DFT results

CsCl-type RhGa was studied in r2SCAN, harmonic, where its high-to-low edge ratio of the lowest-lying vibrational band gap at the r2SCAN level (1 if no gap opens) equals 1, its r2SCAN zero-point vibrational energy equals 29.9 meV per atom and its entropy of lattice vibrations at 298 K at the r2SCAN level equals 66.6 J/(mol K). ordered In₀.₂₅Ga₀.₇₅Sb (P4̄3m, no. 215) was studied in PET-OMAD-S (machine-learned potential), where its directionally averaged linear coefficient of thermal expansion (CTE) at room temperature equals 6.224 ×10⁻⁶ K⁻¹, its overall Grueneisen parameter (T = 300 K) equals 0.662, its Cp (300 K) equals 48.06 J/(mol K) and its entropy S at T = 298.15 K equals 81.30 J/(mol K). Within a learned potential, harmonic, on a structure that the potential relaxed and DFT didn't, SrTc₂N₂ (P3̄m1, no. 164) (element: Tc) is found to have a MLIP ratio of the top to the bottom of the first phonon gap (1 if gapless) of 1.86, an E_ZP (ML potential) of 60.0 meV per atom, a MLIP vibrational entropy S_vib at 298 K of 105.5 J/(mol K), a Tc phonon band center (MLIP) of 199 cm-1 and an rms displacement of Tc along one axis at 298 K from a machine-learned potential of 0.054 Å. Within PBEsol, harmonic, ZrSiP₂N₆ (C2/c, no. 15) is found to have a PBEsol first phonon gap edge ratio (upper/lower, 1 if gapless) of 1.15, a PBEsol zero-point energy of 104.9 meV per atom, a PBEsol vibrational entropy S_vib at 298 K of 104 J/(mol K) and an isochoric heat capacity at T = 298 K from harmonic lattice dynamics (DFT-PBEsol) of 144 J/(mol K). BeAlNi₂ (Fm3̄m, no. 225) was studied in DFT-PBEsol, where its directionally averaged linear coefficient of thermal expansion (CTE) at room temperature equals 11.16 ×10⁻⁶ K⁻¹, its overall Grueneisen parameter (T = 300 K) equals 1.730, its Cp (300 K) equals 87.88 J/(mol K) and its entropy S at T = 298.15 K equals 92.00 J/(mol K). Within PET-OMAD-S (machine-learned potential), WNbSi₄ (P4/mmm, no. 123) is found to have a lowest zone-center optical phonon frequency (negative if imaginary) of 141.8 cm-1, a directionally averaged linear coefficient of thermal expansion (CTE) at room temperature of 7.881 ×10⁻⁶ K⁻¹, a CTE perpendicular to c at room temperature of 7.875 ×10⁻⁶ K⁻¹, a linear thermal expansivity along c at room temperature of 7.895 ×10⁻⁶ K⁻¹, an overall Grueneisen parameter (T = 300 K) of 1.673 and a Cp (300 K) of 132.60 J/(mol K). perovskite CaNiH₃ (at: R) was studied in r2SCAN, harmonic, where its high-to-low edge ratio of the lowest-lying vibrational band gap at the r2SCAN level (1 if no gap opens) equals 2.69, its r2SCAN zero-point vibrational energy equals 120.7 meV per atom, its entropy of lattice vibrations at 298 K at the r2SCAN level equals 64.5 J/(mol K), its ω_tilt of the octahedra in r2SCAN (< 0 if imaginary) equals 695 cm-1 and its r²SCAN minimum R-point phonon frequency (negative values denote imaginary frequencies) equals 193 cm-1. Within PET-OMAD-S (machine-learned potential), alpha-ThSi2-type strontium disilicide (SrSi2) is found to have an entropy S at T = 298.15 K of 90.96 J/(mol K). Within harmonic phonons (r2SCAN+U, with PBEsol+U's Born charges), rutile iron(II) fluoride (FeF2) (P4₂/mnm, no. 136) is found to have an upper limit over lower limit of the lowest-frequency gap in the r2SCAN+U phonon spectrum (set to 1 without a gap) of 1, a vibrational zero-point energy at the r2SCAN+U level of 48.0 meV per atom, a vibrational contribution to the entropy at T = 298 K from r2SCAN with a Hubbard U correction of 73.8 J/(mol K) and a vibrational heat capacity C_v at 298 K from r2SCAN+U harmonic phonons of 64.5 J/(mol K). As measured, it has a standard entropy of 87 J/(mol K) (298.15 K, evaluated compilation) and a heat capacity of 68.12 J/(mol K) (rutile type, 298 K). Within DFT-PBEsol, ordered Cd₀.₇₅Hg₀.₂₅Te (P4̄3m, no. 215) is found to have a directionally averaged linear coefficient of thermal expansion (CTE) at room temperature of 5.463 ×10⁻⁶ K⁻¹, an overall Grueneisen parameter (T = 300 K) of 0.580, a Cp (300 K) of 48.90 J/(mol K) and an entropy S at T = 298.15 K of 97.70 J/(mol K). Within DFT-PBEsol, luzonite-type In₀.₂₅Ga₀.₇₅P (P4̄3m, no. 215) is found to have a directionally averaged linear coefficient of thermal expansion (CTE) at room temperature of 5.045 ×10⁻⁶ K⁻¹, an overall Grueneisen parameter (T = 300 K) of 0.700, a Cp (300 K) of 44.26 J/(mol K) and an entropy S at T = 298.15 K of 55.70 J/(mol K). Within DFT-PBEsol, YIn2Cu3O6 (C2/m) is found to have a directionally averaged linear coefficient of thermal expansion (CTE) at room temperature of 2.211 ×10⁻⁶ K⁻¹, an overall Grueneisen parameter (T = 300 K) of 0.339, a Cp (300 K) of 244.1 J/(mol K) and an entropy S at T = 298.15 K of 299.8 J/(mol K).